We ran DFT-r2SCAN on Cu2Y (space group Imma) and found that its energy of formation is -0.25 eV/atom.
We ran DFT-r2SCAN on ScNbIr2Sb2 (space group Pmn21) and found that its mean electron mass is 0.65 m_e.
We ran r2SCAN+rVV10 with HSE06 band edges on P-3m1 ZrSe2(0001) on P63/mmc MoSe2(0001), fit 2 and found that its valence offset (film less substrate) is -0.255 eV and its conduction offset (film less substrate) is -0.810 eV.
When ZnMgGe2As4 (space group Pc) is calculated with DFT-PBEsol, the volume is 23.5 Å³/atom.
When BaTe2(101) [I4/mcm] with a Ho(10-10) [P6_3/mmc] overlayer is calculated with r2SCAN+rVV10, the shortest distance across is 2.91 Å.
When InAg2As (space group Pmm2) (treated as non-magnetic) is calculated with r2SCAN+rVV10, the density is 7.44 g/cm³, the cohesive energy is 3.11 eV/atom and the states at Fermi level is 0.218 per eV per atom.
We ran r2SCAN+rVV10 shifted to the HSE06 gap on AuCdCsS2 (space group Cmme) and found that its refractive index at 589 nm (along a) is 2.39, its refractive index at 589 nm (along b) is 2.34 and its refractive index at 589 nm (along c) is 2.41.
We ran r2SCAN+rVV10 on C20H11NO2 (space group C2/c) and found that its calculated least direct gap is 2.14 eV.
We ran DFT-r2SCAN on the (10-10) surface plane of FeMg2BaH8 (space group P-3m1) (3.9 Å thick film) and found that its surface electron affinity is 1.85 eV.
When RhNiY2 (space group Amm2) is calculated with DFT-r2SCAN, the mean Bader charge (Y) is 1.56 e, the mean Bader charge (Ni) is -1.33 e and the mean Bader charge (Rh) is -1.80 e.
We ran DFT-r2SCAN on Li3NpTi2S6 (space group P-1) and found that its calculated band gap is 0.00 eV.
We ran DFT (LDA) on Nb substituting for Bi in rhombohedral BiAlO3 (space group R3c) (1 in 8) and found that its net spin moment of the cell is 1.998 μB and its largest spin moment on one atom is 1.457 μB.
We ran r2SCAN+rVV10 and r2SCAN on BiBaNa (space group P-62m) and found that its elastic constant (C11) is 45.4 GPa, its elastic constant (C12) is 13.4 GPa, its elastic constant (C13) is 17.4 GPa, its elastic constant (C33) is 57.0 GPa and its elastic constant (C44) is 23.8 GPa.
We ran HSE06 with spin–orbit coupling on electrons in MgZn2F6 (space group P42/mnm) and found that its Seebeck coefficient at 300 K (doping 1e+18 per cm³) is -402 μV/K, its Seebeck coefficient at 300 K (doping 1e+19 per cm³) is -212 μV/K and its Seebeck coefficient at 300 K (doping 1e+20 per cm³) is -68 μV/K.
We ran r2SCAN+U on VSiF6 (space group R-3) (at 600 K) and found that its frequency below which heat is carried (50%) is 68 cm-1 and its frequency below which heat is carried (90%) is 246 cm-1.
When tellurium dioxide (space group Fdd2) (sheared by +1.5% between the [100] and [010] axes) is calculated with DFT-r2SCAN, the calculated smallest direct gap is 4.358 eV. Experimentally, unstrained TeO2 (alpha-TeO2 (paratellurite), P41212) has a smallest direct gap of 3.79 eV (powder, diffuse reflectance spectroscopy).
When AlGa2In3P6 (space group Pm) (sheared by +4.5% between the [010] and [100] axes) is calculated with WC+SOC, the calculated smallest direct gap is 0.925 eV.
When a small hole polaron in Ga2SrGe2O8 (space group P2_1/c) is calculated with DFT-r2SCAN, the trapping energy is 0.90 eV, the level above valence band is 2.20 eV and the distortion energy is 1.30 eV.
We ran r2SCAN+rVV10 on Cs3As2 (space group C2/c) and found that its mean Bader charge (Cs) is 0.68 e and its mean Bader charge (As) is -1.01 e.
We ran DFT-r2SCAN on Ga2Au4Cu (space group R-3m) and found that its states at the Fermi level per eV per atom of its element (Cu 3d) is 0.12, its states at the Fermi level per eV per atom of its element (Au 5d) is 0.10, its states at the Fermi level per eV per atom of its element (Ga 4s) is 0.12 and its states at the Fermi level per eV per atom of its element (Ga 4p) is 0.40.
We ran r2SCAN with HSE06's shift on non-crystalline AsSbTeSe (atomic ratio As:Sb:Te:Se = 30:24:26:20) (remark: a learned potential made the glass) and found that its refractive index at 1550 nm is 4.079.
When the (0001) surface plane of La2OSeF2 (space group R-3m) (outermost layer F, subsurface F and La, from the bulk band edges) is calculated with DFT-r2SCAN, the surface ionization energy is 5.10 eV.
We ran DFT-HSE06 on Hg2MgF6 (space group P4_2/mnm) and found that its calculated least direct gap is 3.87 eV, its calculated band gap with spin-orbit coupling is 3.48 eV and its calculated least direct gap with spin-orbit coupling is 3.67 eV.
When MgBa2O2F2 (space group I4/mmm) is calculated with DFT-HSE06, the calculated least direct gap is 5.15 eV and the calculated band gap with spin-orbit coupling is 4.88 eV.
We ran r2SCAN+U+rVV10 on KCoIrCl6 (space group C2) and found that its electrons per atom (filled shells, K 3p) is 6.0, its band centre from the valence band top (filled shells, K 3p) is -12.71 eV, its electrons per atom (filled shells, Co 3d) is 7.2, its band centre from the valence band top (filled shells, Co 3d) is -3.77 eV, its electrons per atom (filled shells, Ir 5d) is 7.4 and its band centre from the valence band top (filled shells, Ir 5d) is -2.15 eV.
When cubic Sn2K2O3 is calculated with DFT-r2SCAN, the strongest Raman line is 231 cm-1, the strongest Raman line percent of area is 51, the strongest Raman line efficiency is 1800 ×10⁻⁹ per cm per sr, the total Raman efficiency is 3500 ×10⁻⁹ per cm per sr and the mean electronic permittivity is 4.58.
When PbCa3H2 (space group Cmcm) is calculated with HSE06 with spin–orbit coupling, the undoped Seebeck coefficient (c, 300 K) is -370 μV/K, the undoped Seebeck coefficient (c, 600 K) is -259 μV/K and the undoped Seebeck coefficient (c, 900 K) is -223 μV/K.
We ran r2SCAN+rVV10 on Al2O3(01-12) [R-3c] with an IrGe4(0001) [P3_121] overlayer and found that its shortest distance across is 1.90 Å.
When Bi4Pt (space group I4_1/a) is calculated with r2SCAN+rVV10, the mean interband ε2 from 800 to 2500 nm is 63.
When CuLi2K3F9 (space group P-3m1) is calculated with DFT-r2SCAN, the magnetisation is 0.063 T and the spin polarisation at Fermi level is 100 %.
We ran DFT-PBEsol on Hf2N2S (space group Immm) and found that its volume is 16.4 Å³/atom.
When CuGdOTe (space group P4/nmm) is calculated with DFT-r2SCAN, the field gradient Vzz (Te) is 9.07 ×10²¹ V/m² and the field gradient's asymmetry (Te) is 0.00.